DFT results

r2SCAN predicts that CSiV3 (Cmcm, orthorhombic) has a cell volume per atom of 11.4 Å^3/atom.
vdW-DF3-opt1 predicts that N (Immm, orthorhombic) (at 1.5 GPa) has a cell volume per atom of 16.1 Å^3/atom.
RPBE gives Ag7AsS6 (P2_13, cubic) a cell volume per atom of 23.1 Å^3/atom. Experimentally, it has a volume of 20.52 Å³/atom (diffraction).
r2SCAN predicts that Ag32CrSc31 (Im-3m, cubic) has a cell volume per atom of 19.8 Å^3/atom.
r2SCAN+D3(BJ)-ATM predicts that SrCu2Al (P63/mmc) has a cell volume per atom of 20.8 Å^3/atom.
r2SCAN predicts that AlCo4Ni4Pt (Cmmm, orthorhombic) has a cell volume per atom of 11.4 Å^3/atom.
MACE-MPA-0 (machine-learned potential) predicts that stannite-type Cu2HgSiTe4 (at 2 GPa) has a cell volume per atom of 28.0 Å^3/atom.
r2SCAN predicts that Al2BiSbTe4 (P2/m, monoclinic) (at 1 GPa) has a cell volume per atom of 27.6 Å^3/atom.
LAK predicts that orthorhombic MgSiN2 (Pna21) (at 6 GPa) has a cell volume per atom of 10.3 Å^3/atom.
r2SCAN+rVV10 predicts that F2NTa (Pnma, orthorhombic) has a cell volume per atom of 12.8 Å^3/atom.
r2SCANh predicts that Ge3Se2Te (P3m1, trigonal) has a cell volume per atom of 25.2 Å^3/atom.
r2SCAN gives Zr3AsTe3 (P21/m) a cell volume per atom of 26.4 Å^3/atom.
revPBE gives hexagonal close-packed Os a cell volume per atom of 14.4 Å^3/atom. In experiments on Os (P63/mmc), the volume is 13.98 Å³/atom (diffraction).
PET-OMAD-S (machine-learned potential) gives Au2HgSSe3Sn (Cm, monoclinic) a cell volume per atom of 25.5 Å^3/atom.
optB86b-vdW gives alpha-Sr3(PO4)2 (R-3m) a cell volume per atom of 12.8 Å^3/atom. In experiments on it, the volume is 12.76 Å³/atom (diffraction).
r2SCAN+U predicts that MnCr3P6Te2O24 (P1) has a cell volume per atom of 12.6 Å^3/atom.
r2SCAN+rVV10 predicts that Br6KNpTl2 (P2_1/c, monoclinic) has a cell volume per atom of 35.4 Å^3/atom.
r2SCAN predicts that Cr2NaSe4 (P2/m, monoclinic) has a cell volume per atom of 22.8 Å^3/atom.
r2SCAN+rVV10 gives AuI6InNa2 (R3, rhombohedral) a cell volume per atom of 35.9 Å^3/atom.
r2SCAN predicts that Li3PaS6Sc2 (C2/m, monoclinic) has a cell volume per atom of 18.9 Å^3/atom.
r2SCAN+D3(BJ) gives MoReS6Ti (Cm, monoclinic) (+1.2% uniaxial strain along [100]) a cell volume per atom of 18.0 Å^3/atom.
HSE06 gives NaNbS2 (P6_3/mmc, hexagonal) a cell volume per atom of 17.6 Å^3/atom. When it is measured, the volume is 17.81 Å³/atom (diffraction).
PBEsol gives Fr2LuAgBr6 (Fm-3m) (+0.75% uniaxial strain along [110]) a cell volume per atom of 33.8 Å^3/atom.
HSE06 predicts that K3Rb3S2Se3Te (R3, rhombohedral) has a cell volume per atom of 37.7 Å^3/atom.
LDA gives Hg5MgSe4Te2 (P3m1, trigonal) (+2% biaxial strain in the (0001) plane) a cell volume per atom of 30.2 Å^3/atom.
r2SCAN predicts that Ca3N6Ti2V (P2_1/m, monoclinic) (no spin) has a cell volume per atom of 13.0 Å^3/atom.
WC predicts that K2LiNaSSe (Pmm2, orthorhombic) (+0.5% biaxial strain in the (100) plane) has a cell volume per atom of 25.1 Å^3/atom.
PBEsol predicts that AgPt2Rh4Ru (R-3m, rhombohedral) has a cell volume per atom of 14.5 Å^3/atom.
MACE-MPA-0+D3(BJ) (machine-learned potential) predicts that wolframite-type MoNiO4 (remark: not the ground state) has a cell volume per atom of 10.9 Å^3/atom.
HSE06+D3(BJ) gives Al2Br8CdZn (P1, triclinic) a cell volume per atom of 29.6 Å^3/atom.
optB86b-vdW predicts that scheelite-type MoO4Sr has a cell volume per atom of 14.6 Å^3/atom. In the lab, MoO4Sr (I41/a) shows a volume of 14.55 Å³/atom (diffraction).
r2SCAN+rVV10 gives SSe3SnZr (Pmn2_1, orthorhombic) a cell volume per atom of 25.7 Å^3/atom.